First-principles data

Calculations on monoclinic tritin tetroxide (Sn3O4) in P21/c, No. 14 with HSE06 hybrid DFT yield a calculated lowest direct bandgap of 2.760 eV. With PBEsol+D3(BJ), we obtain for the (110) surface of zinc-blende AlAs in F-43m (4.0 Å film) a calculated lowest direct bandgap of 2.133 eV. Experimentally, bulk AlAs (zincblende, F-43m) has a smallest direct gap of 3.03 eV (300 K, excitonic gap, photoluminescence). With PBEsol+D3(BJ), we obtain for orange mercuric iodide in I41/amd, No. 141 a calculated lowest direct bandgap of 1.248 eV. As measured, HgI2 (tetragonal (red), P42/nmc) has a band gap of 2.1 eV (single crystal). Calculations on monoclinic CCl3F3Ge in C2/m, No. 12 (+1% [100] uniaxial strain) with HSE06+D3 yield a calculated lowest direct bandgap of 6.479 eV. Calculations on tetragonal In4AlPAs4 (100) in I-4m2, No. 119 (d_slab = 4.2 Å) with HISS yield a calculated lowest direct bandgap of 2.589 eV. Calculations on ZrGeO4 in I41/a with HSE06 hybrid DFT yield a calculated lowest direct bandgap of 5.974 eV. With DFT-LDA, we obtain for half-Heusler ZrCoAs (biaxial ε∥ = -2.4%, (001) plane) a calculated lowest direct bandgap of 1.926 eV. Calculations on hexagonal AuRhSe2 in P63/mmc, No. 194 (+6.75% [0001]/[11-20] shear strain) with HSE06 hybrid DFT yield a calculated lowest direct bandgap of 1.648 eV, an E_strained − E_unstrained of 4.739 meV per atom and a shear stress of 1.036 GPa. With Hartree-Fock, we obtain for monoclinic Sr2Li2HfSe5 in C2/m, No. 12 a calculated lowest direct bandgap of 7.670 eV. Calculations on rhombohedral Y3ScO6 in R3, No. 146 (-1.6% [0001] uniaxial strain) with HSE06 hybrid DFT yield a calculated lowest direct bandgap of 6.153 eV, an E_strained − E_unstrained of 1.709 meV per atom and a uniaxial stress (+ tensile, − compressive) of -2.489 GPa. Calculations on monoclinic La7YO12 in Pm, No. 6 (at 3 GPa) with HSE06 hybrid DFT yield a calculated lowest direct bandgap of 4.036 eV and a median of the optical transition energies of 9.901 eV. With HISS, we obtain for monoclinic SrSnS2 (001) in P21/m, No. 11 (d_slab = 11.8 Å) a calculated lowest direct bandgap of 0.992 eV. Calculations on tetragonal MgB2SiN4 in I-42m, No. 121 with r2SCAN meta-GGA yield a calculated lowest direct bandgap of 3.504 eV. Calculations on KMgBi in P4/nmm (at 4 GPa) with r2SCAN meta-GGA yield a calculated lowest direct bandgap of 1.438 eV. Experiment gives KMgBi (P4/nmm) at ambient pressure a band gap of 0.02 eV (single crystal, 5.2 K, scanning tunnelling spectroscopy). With r2SCAN meta-GGA, we obtain for tetragonal Na2NbO3F in I4mm, No. 107 a calculated lowest direct bandgap of 3.136 eV. With DFT (PBEsol), we obtain for monoclinic Cu2CdSiSSe3 in Cm, No. 8 a calculated lowest direct bandgap of 0.509 eV. With HISS, we obtain for triclinic CaGe2O5 (biaxial ε∥ = +1%, (100) plane) a calculated lowest direct bandgap of 5.798 eV, an E_strained − E_unstrained of 2.263 meV per atom and a mean biaxial stress (tension positive) of 3.185 GPa. Calculations on Ga3AlN3Sb in Cm (on the lattice of In3AlN3Sb) with HSE06 hybrid DFT (remark: doubtful) yield a calculated lowest direct bandgap of 0.481 eV. Calculations on rhombohedral Lu2ZnTiO6 in R-3, No. 148 with B1WC yield a calculated lowest direct bandgap of 4.723 eV. Calculations on layered perovskite K2SrTa2O7 (at 6 GPa) with HSE06 hybrid DFT yield a calculated lowest direct bandgap of 3.994 eV. With WC, we obtain for hexagonal KC in P-62m, No. 189 a calculated lowest direct bandgap of 3.561 eV. With HSE06 hybrid DFT, we obtain for matlockite-type BaFBr in P4/nmm a calculated lowest direct bandgap of 6.048 eV. Measurements on it find an optical gap of 7.6 eV (excitation spectrum threshold). With DSH, we obtain for trigonal GaAlBP3 in P3m1, No. 156 (biaxial ε∥ = -0.75%, (0001) plane) a calculated lowest direct bandgap of 1.962 eV. With mBJ, we obtain for trigonal TiZr3S4Se4 in P3m1, No. 156 (-0.5% [1-100] uniaxial strain) a calculated lowest direct bandgap of 0.805 eV. Calculations on orthorhombic zinc germanate (Zn2GeO4) in Cmmm, No. 65 (in the Zn2SnO4 lattice) with HSE06 hybrid DFT yield a calculated lowest direct bandgap of 2.317 eV. Experiment gives unstrained Zn2GeO4 (R-3) a band gap of 4.9 eV (300 K). With PBEsol+D3, we obtain for tetragonal lutetium oxyiodide (LuOI) in P4/nmm, No. 129 a calculated lowest direct bandgap of 3.312 eV. With HISS, we obtain for monoclinic AlInGa2N3As in Cm, No. 8 a calculated lowest direct bandgap of 1.522 eV. With HSE06 hybrid DFT, we obtain for monoclinic GaAl4BAs6 in Cm, No. 8 a calculated lowest direct bandgap of 1.359 eV. With r2SCAN+D3(BJ)-ATM, we obtain for monoclinic Cs2KHS2O8 in C2/m, No. 12 a calculated lowest direct bandgap of 6.390 eV. Calculations on monoclinic lithium metathiogermanate (Li2GeS3) in Cc, No. 9 with HSE06 hybrid DFT yield a calculated lowest direct bandgap of 3.675 eV and a directionally averaged hole effective mass (harmonic mean) of 0.808 m₀. Calculations on monoclinic Cu2HgSnSe3Te in Cm, No. 8 (under biaxial strain of -1.5% in the (010) plane, other dimensions fixed) with HISS+SOC (remark: doubtful) yield a calculated lowest direct bandgap of 0.536 eV. With r2SCAN meta-GGA, we obtain for MgZn3S4 in P-4m2 a calculated lowest direct bandgap of 2.951 eV. Experimentally, Zn0.75Mg0.25S (alloy, P63mc) has a band gap of 3.95 eV (film, 300 K, optical transmission).